With DFT-r2SCAN, we obtain for thomsenolite (NaCaAlF6·H2O) a rms displacement along one axis at 0 K (Na) of 0.069 Å, a rms displacement along one axis at 0 K (Ca) of 0.047 Å, a rms displacement along one axis at 0 K (Al) of 0.045 Å, a rms displacement along one axis at 0 K (O) of 0.066 Å, a rms displacement along one axis at 0 K (H) of 0.144 Å and a rms displacement along one axis at 0 K (F) of 0.063 Å.
Calculations on CsAlP2O7 (space group P2_1/c, No. 14) with DFT-r2SCAN yield a mean Bader basin volume (Cs) of 32.7 Å³, a mean Bader basin volume (Al) of 3.2 Å³, a mean Bader basin volume (P) of 2.7 Å³ and a mean Bader basin volume (O) of 15.1 Å³.
With r2SCAN+U with the gap of HSE06, with independent particles, we obtain for Zn3CoFe8O16 (space group P-4m2, No. 115) a film's extinction coefficient k at 365 nm of 0.18 and a film's refractive index n at 365 nm of 2.64.
With DFT-r2SCAN, we obtain for Ca2AgF6 (space group P-1, No. 2) an elastic constant (C44) of 28.6 GPa, an elastic constant (C55) of 44.2 GPa, an elastic constant (C66) of 26.0 GPa, an elastic constant (C14) of -4.4 GPa, an elastic constant (C15) of 1.2 GPa and an elastic constant (C16) of 7.0 GPa.
Calculations on Ba3ZnFe2O9 (space group P-3m1) with r2SCAN+U yield a unscreened plasma energy of free electrons of 2.17 eV, a least unscreened plasma energy over polarisations of 2.02 eV, a lowest plasmon of 4.07 eV, a width of clear window above plasmon of 0.00 eV, a sunlight absorbed by an opaque piece of 64 % and a daylight through a 10 nm film of 61 %.
With HSEsol, we obtain for MoRu2Ni (space group P-6m2, No. 187) a lowest optical phonon at the zone centre (negative if imaginary) of 112.4 cm⁻¹.
Calculations on ordered K2NaSb0.5As0.5 (space group P-6m2, No. 187) with r2SCAN+rVV10 yield a rms displacement along one axis at 298 K (K) of 0.171 Å, a rms displacement along one axis at 298 K (Na) of 0.172 Å, a rms displacement along one axis at 298 K (Sb) of 0.125 Å and a rms displacement along one axis at 298 K (As) of 0.132 Å.
With r2SCAN with HSE06 band edges, we obtain for a native O interstitial in brownmillerite-type C2A (Δμ at the growth limit of lowest defect ΔH_f) (remark: further charges may be stable) a formation energy with Fermi level at valence band top (charge 0) of 1.87 eV, a formation energy with Fermi level at valence band top (charge -1) of 3.34 eV and a formation energy with Fermi level at valence band top (charge -2) of 4.85 eV.
Calculations on the (11-2) surface of AsSeS (space group C2/m) with r2SCAN+rVV10 yield a surface ionization energy of 5.3 eV.
With PBE0, we obtain for Heusler Co2MnSi (space group Fm-3m, No. 225) a volume of 11 Å³ per atom. Measurements on it find a volume of 11.09 Å³/atom (diffraction).
Calculations on Sr2PbO4-type manganese(II) orthogermanate with r2SCAN+U yield a density of 5.66 g/cm³ and an energy above competing phases of 17 meV/atom. As measured, it has a density of 5.69 g/cm³ (high-pressure form, orthorhombic, X-ray density, X-ray diffraction).
With AM05, we obtain for CsRbCaCl4 (space group I4mm, No. 107) ((001) in-plane biaxial strain of -1.2%) an energy relative to the unstrained cell of 1.398 meV/atom and a mean in-plane stress, positive in tension of -0.511 GPa.